Computed values

Within HSE06, Nb2NiBi in P21/m (+1% biaxial strain in the (010) plane) is found to have a mean atomic volume of 18.1 Å³ per atom. Within PET-OMat-S (machine-learned potential), Ti3Ga in Cmcm is found to have a mean atomic volume of 16.4 Å³ per atom. Experimentally, Ti3Ga (P63/mmc) has a volume of 16.54 Å³/atom (diffraction). A random alloy of SrZr0.25Ru0.75O3 in Pnma was studied in r2SCAN, where its mean atomic volume equals 12.6 Å³ per atom. AlFe5Mo2B2 in P4/mbm, #127 was studied in r2SCAN, where its mean atomic volume equals 10.6 Å³ per atom. CoZnSi2O6 in C2/c, #15 was studied in HSE06, where its mean atomic volume equals 11.2 Å³ per atom. PbIn3Ni4Zr4Li3 in R3m, #160 was studied in HSE06, where its mean atomic volume equals 16.4 Å³ per atom. Within r2SCAN, Al17CuBa7Se32 in P1, #1 is found to have a mean atomic volume of 28.7 Å³ per atom. orthorhombic CrVO4 in Cmcm was studied in HSE06, where its mean atomic volume equals 11.5 Å³ per atom. Experiment gives CrVO4 (Cmcm) a volume of 11.38 Å³/atom (diffraction). Within r2SCAN+U+rVV10, SnTi3O8 in Cmmm, #65 is found to have a mean atomic volume of 10.8 Å³ per atom. Sn3Ge8Si in P3m1, #156 was studied in GFN1-xTB (tight binding), where its mean atomic volume equals 25.9 Å³ per atom. InGa3P3As in P3m1 was studied in PBEsol, where its mean atomic volume equals 22.0 Å³ per atom. Pt3Fe5 in P4/mmm, #123 was studied in PBEsol, where its mean atomic volume equals 12.9 Å³ per atom. Within HSE06, Cu2Sr2O5 in Pbam, #55 (-2.4% uniaxial strain along [100]) is found to have a mean atomic volume of 12.2 Å³ per atom. Within r2SCAN+rVV10, GaInSr2Te5 in Cmc21, #36 is found to have a mean atomic volume of 32.7 Å³ per atom. Within r2SCAN+U, PuNiLa2O8 in P-1, #2 is found to have a mean atomic volume of 14.2 Å³ per atom. Rh2SiSb in Pmn21, #31 was studied in r2SCAN, where its mean atomic volume equals 16.2 Å³ per atom. Sr4Al6CrO16 in I-4m2 was studied in r2SCAN, where its mean atomic volume equals 15.6 Å³ per atom. In experiments on Sr4Al6CrO16 (Pna21), the volume is 15.52 Å³/atom (diffraction). Ir3Si2 in P-3m1, #164 was studied in SCAN, where its mean atomic volume equals 13.6 Å³ per atom. Ga8Cu3V2 in I-43d, #220 was studied in r2SCAN, where its mean atomic volume equals 15.4 Å³ per atom. NbHf2C2 in C2/c, #15 was studied in r2SCAN, where its mean atomic volume equals 14.4 Å³ per atom. V3PtGeSi3 in P4mm was studied in r2SCAN, where its mean atomic volume equals 13.4 Å³ per atom. Within r2SCAN, NpMoO6H2 in P-1, #2 is found to have a mean atomic volume of 11.2 Å³ per atom. Within vdW-DF-cx, RhSr3 in C2/m, #12 is found to have a mean atomic volume of 39.9 Å³ per atom. Within r2SCAN, Ga5Mg in P-62m, #189 is found to have a mean atomic volume of 18.2 Å³ per atom.